Simulation summary

Q: What does OFR2 give for monoclinic Cd1 Pb1 Se2 Te2 Zn2 in No. 8?
A: The volume is 27.2 Å³/atom.

Q: What does r2SCAN meta-GGA give for tetragonal Ac1 Al4 Pt1 Si2 in No. 123?
A: The volume is 18.9 Å³/atom.

Task: estimate the r2SCAN meta-GGA result for orthorhombic Au10 Ta1 V1 in No. 44 (remark: not the ground state; doubtful).
Answer: volume 17.3 Å³/atom

Q: What does Stillinger-Weber (force field) give for HgCdSe2 in Cm?
A: The volume is 27.9 Å³/atom.

Task: estimate the HSE06 hybrid DFT result for monoclinic Cd3 Pb1 Se4 Sn2 Te2 in No. 5.
Answer: volume 27.2 Å³/atom

Task: estimate the r2SCAN meta-GGA result for a substitutionally disordered alloy of Sc2S1.5Se1.5 in No. 70.
Answer: volume 22.8 Å³/atom

Q: What does r2SCAN meta-GGA give for cubic La3 Ni1 O1 in No. 221?
A: The volume is 24.3 Å³/atom.

Q: What does DFT (PBEsol) give for CsCl-type titanium aluminide?
A: The volume is 15.7 Å³/atom.

Task: estimate the r2SCAN meta-GGA result for Mo9Si in P2/m (no spin).
Answer: volume 15.3 Å³/atom

Task: estimate the r2SCAN meta-GGA result for triclinic ordered PtS1.5Te0.5 in No. 2 (at 2 GPa).
Answer: volume 20.5 Å³/atom

Q: What does r2SCAN+U give for tetragonal Ag1 Cu1 F6 Mn1 in No. 102?
A: The volume is 12.8 Å³/atom.

Task: estimate the r2SCAN meta-GGA result for La3Mg7Cu4 in C2/m.
Answer: volume 22.5 Å³/atom

Task: estimate the optPBE-vdW result for orthorhombic Hf3 Se1 in No. 63.
Answer: volume 20.4 Å³/atom

Q: What does r2SCAN meta-GGA give for rhombohedral Al1 Ca1 Zn17 in No. 160?
A: The volume is 15.6 Å³/atom.

Q: What does HSE06 hybrid DFT give for orthorhombic Eu1 Ge1 S4 Zn1 in No. 70?
A: The volume is 23.6 Å³/atom.
Measurements on Eu1 Ge1 S4 Zn1 (Fddd) find a volume of 23.04 Å³/atom (296 K, diffraction).

Task: estimate the r2SCAN+rVV10 result for orthorhombic Cl3 Na1 Pb1 in No. 63.
Answer: volume 26.6 Å³/atom